Simulation summary

At the DD-r²SCANH level, K2CuIrH6 in P-3m1 (+0.5% biaxial strain in the (0001) plane) shows a calculated minimum direct band gap of 4.527 eV.
According to TASK, FrK2AgAu2Bi2 in C2/m has a calculated minimum direct band gap of 1.638 eV.
At the DFT (r2SCAN) level, Pb2Zn3S2Se3 in R3m (on the lattice of Hg2Zn3S2Se3) shows a calculated minimum direct band gap of 1.479 eV.
At the hybrid DFT (HSE06) level, the (11-20) surface of RbCaCl3 in R3c (3.8 Å film) shows a calculated minimum direct band gap of 5.751 eV.
At the DFT (PBEsol) level, 33R-SiC in R3m (+2.4% biaxial strain in the (10-10) plane, other dimensions held) shows a calculated minimum direct band gap of 2.942 eV. Measurements on unstrained SiC (cubic, F-43m) find a smallest direct gap of 6.0 eV (300 K).
According to hybrid DFT (HSE06), InSeO3F in P-1 has a calculated minimum direct band gap of 5.288 eV.
At the hybrid DFT (HSE06) level, Ga4NP2As in Cm (+1.2% biaxial strain in the (001) plane) shows a calculated minimum direct band gap of 0.483 eV.
At the hybrid DFT (HSE06) level, cesium lead bromide (CsPbBr3) in R-3c shows a calculated minimum direct band gap of 2.663 eV.
According to hybrid DFT (HSE06), Ca2NbIrO6 in Fm-3m has a calculated minimum direct band gap of 3.286 eV.
At the DFT (LDA) level, MgZn2O3 in I-4m2 (+1% biaxial strain in the (001) plane) shows a calculated minimum direct band gap of 1.600 eV. In experiments on MgZn2O3 (alloy, P63mc), the band gap is 3.99 eV (film, optical transmission).
At the hybrid DFT (HSE06) level, ordered In0.5Ga0.5P0.25Sb0.75 in Cm (at 3 GPa) shows a calculated minimum direct band gap of 0.918 eV.
At the rSCAN level, SnSi7 in Amm2 (on the lattice of GeSi7) shows a calculated minimum direct band gap of 0.395 eV.